Calculated properties

At the r2SCAN+rVV10 level, LiBeP in P6_3mc (temperature: 300, grain: 20) shows a maximum directional lattice thermal conductivity at 300 K from the Boltzmann transport equation with r2SCAN of 12.21 W/m·K, a r2SCAN-BTE orientationally averaged lattice thermal conductivity at 300 K in the isotopically pure limit of 12.34 W/m·K, a τ_4ph⁻¹/τ_tot⁻¹ for heat-carrying modes (r2SCAN-BTE, T = 300 K) of 7.5 %, a mean free path above which phonons carry half of the heat at 300 K (Boltzmann transport, r²SCAN) of 19.7 nm, a κ_L along a at 300 K (BTE, r2SCAN) of 12.21 W/m·K and a component of the lattice thermal conductivity tensor along b at 300 K (DFT-r2SCAN, BTE) of 12.21 W/m·K.
At the r2SCAN+rVV10 level, Y5Te4I in I4/m (temperature: 300) (remark: without scattering by electrons; metallic, and in good metals electrons carry most of the heat; the lattice part leaves out scattering by electrons, so may be too high) shows a maximum directional lattice thermal conductivity at 300 K from the Boltzmann transport equation with r2SCAN of 3.96 W/m·K, a r2SCAN-BTE orientationally averaged lattice thermal conductivity at 300 K in the isotopically pure limit of 1.91 W/m·K, a κ_L along a at 300 K (BTE, r2SCAN) of 0.88 W/m·K, a component of the lattice thermal conductivity tensor along b at 300 K (DFT-r2SCAN, BTE) of 0.88 W/m·K and a c-axis κ_lat at 300 K from first-principles Boltzmann transport (r²SCAN) of 3.96 W/m·K.
According to DFT-r2SCAN, BaGa4O7 in C2/c has a maximum directional lattice thermal conductivity at 300 K from the Boltzmann transport equation with r2SCAN of 6.23 W/m·K.
According to DFT-r2SCAN, Cu2SnSe2S in Cc (temperature: 300) (remark: without scattering by electrons) has a maximum directional lattice thermal conductivity at 300 K from the Boltzmann transport equation with r2SCAN of 3.96 W/m·K, a r2SCAN-BTE orientationally averaged lattice thermal conductivity at 300 K in the isotopically pure limit of 3.76 W/m·K, a κ_L along a at 300 K (BTE, r2SCAN) of 3.89 W/m·K, a component of the lattice thermal conductivity tensor along b at 300 K (DFT-r2SCAN, BTE) of 3.46 W/m·K and a c-axis κ_lat at 300 K from first-principles Boltzmann transport (r²SCAN) of 3.84 W/m·K.
At the r2SCAN+rVV10 level, Ag2InAlTe4 in I-4 shows a maximum directional lattice thermal conductivity at 300 K from the Boltzmann transport equation with r2SCAN of 1.48 W/m·K.
At the DFT-r2SCAN level, spinel ZnGa2O4 in Fd-3m (temperature: 300) shows a maximum directional lattice thermal conductivity at 300 K from the Boltzmann transport equation with r2SCAN of 23.80 W/m·K, a r2SCAN-BTE orientationally averaged lattice thermal conductivity at 300 K in the isotopically pure limit of 24.18 W/m·K, a τ_4ph⁻¹/τ_tot⁻¹ for heat-carrying modes (r2SCAN-BTE, T = 300 K) of 4.2 %, a mean free path above which phonons carry half of the heat at 300 K (Boltzmann transport, r²SCAN) of 183.0 nm, a κ_L along a at 300 K (BTE, r2SCAN) of 23.80 W/m·K and a component of the lattice thermal conductivity tensor along b at 300 K (DFT-r2SCAN, BTE) of 23.80 W/m·K. When ZnGa2O4 (Fd-3m) is measured, the thermal conductivity is 22.9 W/(m K) (single crystal, 295 K, 2-omega method).
At the DFT-r2SCAN level, Lu2UO6 in P321 (temperature: 300) shows a maximum directional lattice thermal conductivity at 300 K from the Boltzmann transport equation with r2SCAN of 4.32 W/m·K, a r2SCAN-BTE orientationally averaged lattice thermal conductivity at 300 K in the isotopically pure limit of 4.02 W/m·K, a τ_4ph⁻¹/τ_tot⁻¹ for heat-carrying modes (r2SCAN-BTE, T = 300 K) of 2.9 %, a mean free path above which phonons carry half of the heat at 300 K (Boltzmann transport, r²SCAN) of 51.4 nm, a κ_L along a at 300 K (BTE, r2SCAN) of 3.85 W/m·K and a component of the lattice thermal conductivity tensor along b at 300 K (DFT-r2SCAN, BTE) of 3.85 W/m·K.
At the DFT-r2SCAN level, HfNiPtBe3 in P2_13 (temperature: 300) shows a maximum directional lattice thermal conductivity at 300 K from the Boltzmann transport equation with r2SCAN of 10.22 W/m·K, a r2SCAN-BTE orientationally averaged lattice thermal conductivity at 300 K in the isotopically pure limit of 10.30 W/m·K, a τ_4ph⁻¹/τ_tot⁻¹ for heat-carrying modes (r2SCAN-BTE, T = 300 K) of 4.4 %, a mean free path above which phonons carry half of the heat at 300 K (Boltzmann transport, r²SCAN) of 83.3 nm, a κ_L along a at 300 K (BTE, r2SCAN) of 10.22 W/m·K and a component of the lattice thermal conductivity tensor along b at 300 K (DFT-r2SCAN, BTE) of 10.22 W/m·K.
According to DFT-r2SCAN, ThRu4Sb12 in Im-3 (temperature: 300) has a maximum directional lattice thermal conductivity at 300 K from the Boltzmann transport equation with r2SCAN of 1.07 W/m·K, a r2SCAN-BTE orientationally averaged lattice thermal conductivity at 300 K in the isotopically pure limit of 1.17 W/m·K, a τ_4ph⁻¹/τ_tot⁻¹ for heat-carrying modes (r2SCAN-BTE, T = 300 K) of 14.0 %, a mean free path above which phonons carry half of the heat at 300 K (Boltzmann transport, r²SCAN) of 3.6 nm, a κ_L along a at 300 K (BTE, r2SCAN) of 1.07 W/m·K and a component of the lattice thermal conductivity tensor along b at 300 K (DFT-r2SCAN, BTE) of 1.07 W/m·K.
According to DFT-r2SCAN, LaScP2O2N4 in C2/c (temperature: 300) has a maximum directional lattice thermal conductivity at 300 K from the Boltzmann transport equation with r2SCAN of 12.54 W/m·K, a r2SCAN-BTE orientationally averaged lattice thermal conductivity at 300 K in the isotopically pure limit of 9.34 W/m·K, a τ_4ph⁻¹/τ_tot⁻¹ for heat-carrying modes (r2SCAN-BTE, T = 300 K) of 3.9 %, a mean free path above which phonons carry half of the heat at 300 K (Boltzmann transport, r²SCAN) of 74.2 nm, a κ_L along a at 300 K (BTE, r2SCAN) of 9.62 W/m·K and a component of the lattice thermal conductivity tensor along b at 300 K (DFT-r2SCAN, BTE) of 5.85 W/m·K.
According to DFT-r2SCAN, YCuZnAs2 in P3m1 has a maximum directional lattice thermal conductivity at 300 K from the Boltzmann transport equation with r2SCAN of 4.14 W/m·K.
At the r2SCAN+rVV10 level, Mg2In2Se5 in P-3m1 shows a maximum directional lattice thermal conductivity at 300 K from the Boltzmann transport equation with r2SCAN of 4.84 W/m·K.